Computed values

* hexagonal WC (P-6m2): r2SCAN volume 10.4 Å³/atom [experiment: volume = 10.32 Å³/atom (diffraction)]
* CoCuTl₂Cl₆ (I4/m): r2SCAN+U E_f -1.00 eV/atom
* Cu8Zn9NiS18 (P31m): r2SCAN theoretical energy band gap 0.00 eV
* ordered Zr₀.₅Ti₀.₅O₂ (010) (P2₁2₁2), 7.7 Å film: PBEsol CBM depth below vacuum 3.73 eV
* RhLiCs₂I₆ (Fm3̄m): r2SCAN theoretical smallest direct gap 0.75 eV
* CsLiWO₄ (lithium cesium tungstate) (I4̄): r2SCAN (remark: without LO-TO splitting) ω_max(Γ) 974 cm-1
* Nb6Si2B (P-62m): r2SCAN volume 15.6 Å³/atom
* B3 silver monochloride: r2SCAN+rVV10 calculated density 4.55 g/cm3, E_coh 2.82 eV/atom [experiment: AgCl (Fm-3m): cohesive energy = 2.7636 eV per atom (enthalpy of atomisation at 298.15 K); AgCl (cerargyrite, Fm-3m): density = 5.6 g/cm³]